{"formula": "V4O7", "sg": "P-1", "expt.": "volume 9.82 Å³/atom (diffraction)", "xc": "revTPSS", "volume [Å³/atom]": 10.1}
{"formula": "Pt5Sn2", "sg": "P4/mmm", "xc": "r²SCAN", "bulk modulus [GPa]": 193}
{"formula": "orthorhombic SiSe2", "sg": "Ibam", "expt.": "volume 28.28 Å³/atom (diffraction)", "xc": "r²SCAN+rVV10", "volume [Å³/atom]": 28.0}
{"formula": "rhombohedral LuOBr (lutetium oxybromide)", "sg": "R-3m, No. 166", "case": "sheet, layer count 1", "xc": "optB88-vdW", "surface electron affinity [eV]": 3.69}
{"formula": "tetragonal Ca2ScRh5B2", "sg": "P4/mbm, No. 127", "xc": "r²SCAN", "calcium electric field gradient (V_zz) [×10²¹ V/m²]": 4.59, "asymmetry parameter η of the Ca EFG tensor": 0.22, "unsigned quadrupole coupling constant (QCC) of Ca [MHz]": 4.53, "highest Ca NQR frequency [MHz]": 0.966, "scandium electric field gradient (V_zz) [×10²¹ V/m²]": -0.96, "asymmetry parameter η of the Sc EFG tensor": 0.00}
{"formula": "tetragonal Mg4CuGa", "sg": "I422, No. 97", "case": "(110) biaxial strain, ε = +2.4%", "xc": "PET-OMAD-S (machine-learned potential)", "E_strain [meV/atom]": 5.557, "average in-plane normal stress (+ tensile, − compressive) [GPa]": 1.978}
{"formula": "tetragonal Mo2Si", "sg": "I4/mcm, No. 140", "case": "spin-orbit: if heavy", "xc": "r²SCAN with the coupling to phonons", "γ (r2SCAN, with SOC correction if any) [mJ/(mol K²)]": 7.90}
{"formula": "(111)-oriented cubic LiTl2CrF6 surface", "sg": "Fm-3m, No. 225", "xc": "r²SCAN", "surface ionization potential (IP) [eV]": 5.37}
{"formula": "rhombohedral Ba3SrZn2W2O12", "sg": "R3m, No. 160", "case": "H(i) defect", "xc": "HSE", "remark": "further charges may be stable", "(+1/0) donor level above the valence band [eV]": 3.90, "(+1/0) donor level below the conduction band [eV]": 0.58, "(0/−1) acceptor level above the valence band [eV]": 4.45, "(0/−1) acceptor level below the conduction band [eV]": 0.04}
{"formula": "tetragonal In4SiSb2Te", "sg": "I-42m, No. 121", "xc": "HSE", "computed energy band gap [eV]": 0.69}
{"formula": "rhombohedral ScTiMn4", "sg": "R3m, No. 160", "xc": "r²SCAN", "ρ [g/cm^3]": 5.54, "cohesive energy [eV/atom]": 3.70, "density of states at the Fermi level [per eV per atom]": 0.76}
{"formula": "tetragonal Al2MoO6", "sg": "P42/mnm, No. 136", "xc": "r²SCAN", "K/G": 1.72, "longitudinal sound velocity v_L [km s⁻¹]": 9.36, "shear wave velocity [km s⁻¹]": 5.36, "average sound speed v_avg [km s⁻¹]": 5.95, "θ_D [K]": 834, "minimum lattice thermal conductivity κ_min [W m-1 K-1]": 2.5}
{"formula": "orthorhombic YNi2Zn10", "sg": "Fmmm, No. 69", "xc": "r²SCAN", "electronic density of states at the Fermi level N(E_F) [per eV per atom]": 0.39}
{"formula": "trigonal Cs2SnSb2S6", "sg": "P-3, No. 147", "xc": "r²SCAN+rVV10", "density-of-states mass of conduction electrons [m_e]": 0.68, "CB effective density of states at 300 K [per cm³]": 1.4e+19, "gap to the next-higher conduction band [eV]": 1.44, "hole effective mass [m_e]": 2.3, "hole DOS effective mass [m_e]": 7.7, "effective valence band density of states (300 K) [per cm³]": 5.3e+20}
{"formula": "triclinic Zn3Sn", "sg": "P-1, No. 2", "xc": "r²SCAN", "Bader partial charge averaged over Zn sites [e]": -0.01, "Bader partial charge averaged over Sn sites [e]": 0.02}
{"formula": "Tb2NiSi3", "sg": "P6/mmm", "xc": "r²SCAN", "volume [Å³/atom]": 18.5}
{"formula": "InAl4Sb5", "sg": "Imm2", "case": "holes", "xc": "r²SCAN with spin–orbit coupling", "peak τ-scaled power factor σS²/τ at 300 K [×10¹⁰ W/(m K² s)]": 5.6, "peak τ-scaled power factor σS²/τ at 600 K [×10¹⁰ W/(m K² s)]": 15, "peak τ-scaled power factor σS²/τ at 900 K [×10¹⁰ W/(m K² s)]": 26}
{"formula": "tetragonal Al4RhNi", "sg": "I4/mmm, No. 139", "case": "in the Mg4RhNi lattice", "xc": "r²SCAN", "c-axis resistivity–mean free path product [10⁻¹⁶ Ω m²]": 25.62}
{"formula": "R-3c LaCuO3(01-12) on P63mc GaN(11-20)", "xc": "r²SCAN+rVV10", "smallest cross-interface atomic separation [Å]": 1.94, "interfacial dipole [eV]": -2.53}
{"formula": "orthorhombic BaLa3Ru", "sg": "Pmmm, No. 47", "xc": "r²SCAN", "bulk modulus [GPa]": 21}
{"formula": "C7H5CuN4S", "sg": "P21/c", "xc": "r²SCAN+rVV10", "hull distance [meV/atom]": 295, "cohesive energy [eV/atom]": 5.00, "ρ [g/cm^3]": 2.03}
{"formula": "monoclinic CsRb4P4", "sg": "C2/m, No. 12", "xc": "r²SCAN+rVV10", "hull distance [meV/atom]": 0.0, "cohesive energy [eV/atom]": 2.57, "ρ [g/cm^3]": 3.55}
{"formula": "monoclinic Li2ScOsO6", "sg": "P21/c, No. 14", "xc": "r²SCAN", "computed energy band gap [eV]": 0.00}
{"formula": "GeO (germanium monoxide)", "case": "As(O) defect in a sheet, dopant: As, 12.5%", "xc": "r²SCAN", "geometric thickness (center to center of the outermost atoms) [Å]": 2.903, "average distance from the dopant site to its 3 nearest neighbors [Å]": 2.539, "change in the in-plane area per atom [%]": -0.142}